{"formula": "Zr2PdSi2", "sg": "No. 71", "xc": "mBEEF", "volume [Å³ per atom]": 16.7}
{"formula": "InWO4", "sg": "No. 2", "case": "spin polarisation off", "xc": "r²SCAN", "volume [Å³ per atom]": 11.9}
{"formula": "WRu2Ge", "sg": "No. 123", "xc": "HSE", "volume [Å³ per atom]": 13.9}
{"formula": "Be2PN3", "sg": "No. 36", "case": "-0.75% [001] uniaxial strain", "xc": "r²SCAN", "volume [Å³ per atom]": 7.8}
{"formula": "SrRhOsO6", "sg": "P312", "xc": "r²SCAN", "volume [Å³ per atom]": 13.8}
{"formula": "C10H22Cl2CuN2O8S2", "sg": "No. 2", "observed": "volume 9.43 Å³/atom (100 K, diffraction)", "xc": "r2SCAN+rVV10", "volume [Å³ per atom]": 9.1}
{"formula": "Ba4Au2Zn", "sg": "No. 8", "xc": "r²SCAN", "volume [Å³ per atom]": 39.2}
{"formula": "Ba7LaRh3", "sg": "No. 160", "xc": "r2SCAN+rVV10", "volume [Å³ per atom]": 44.0}
{"formula": "Ba6Cu3Sn3SbSe16", "sg": "No. 161", "xc": "HSE", "volume [Å³ per atom]": 30.5}
{"formula": "HfTiCu4In2", "sg": "No. 123", "xc": "r²SCAN", "volume [Å³ per atom]": 15.5}
{"formula": "TlNbSe2", "sg": "P-6m2", "xc": "r²SCAN", "volume [Å³ per atom]": 25.2}
{"formula": "AgCu2SbSe4", "sg": "No. 121", "xc": "r²SCAN", "volume [Å³ per atom]": 24.2}
{"formula": "YScCu2", "sg": "No. 123", "xc": "r2SCAN+D3(BJ)", "volume [Å³ per atom]": 18.4}
{"formula": "Ba2Pd4CuGa3", "sg": "No. 115", "xc": "r²SCAN", "volume [Å³ per atom]": 20.9}
{"formula": "NiPt2", "sg": "No. 139", "xc": "PET-OMat-S (machine-learned potential)", "volume [Å³ per atom]": 14.1}
{"formula": "CsGaO2", "sg": "No. 61", "xc": "r²SCAN", "volume [Å³ per atom]": 17.8}
{"formula": "Hf2InB2", "sg": "No. 65", "xc": "r²SCAN", "volume [Å³ per atom]": 14.8}
{"formula": "MgSnPAs", "sg": "No. 24", "xc": "PET-MAD-S 1.6 (machine-learned potential)", "volume [Å³ per atom]": 26.5}
{"formula": "Y2(CO3)2(C2O4)·2H2O", "sg": "No. 63", "xc": "r2SCAN+rVV10", "volume [Å³ per atom]": 12.5}
{"formula": "Fe4Pd3Ni", "sg": "I4/mmm", "case": "-1.6% biaxial strain in the (001) plane", "xc": "EAM (force field)", "volume [Å³ per atom]": 12.8}
{"formula": "MgCdTeSe", "sg": "No. 123", "case": "SL with (m, n) = (3, 3)", "xc": "r²SCAN", "volume [Å³ per atom]": 24.8}
{"formula": "Ti2CoIr", "sg": "No. 225", "xc": "r²SCAN", "volume [Å³ per atom]": 14.2}
{"formula": "CuAu3Ga3AlTe8", "sg": "P2", "xc": "r2SCAN+rVV10", "volume [Å³ per atom]": 28.5}
{"formula": "BaZrPd2Sb2", "sg": "P-3m1", "case": "+1.5% biaxial strain in the (0001) plane", "xc": "GGA-PBEsol", "volume [Å³ per atom]": 24.4}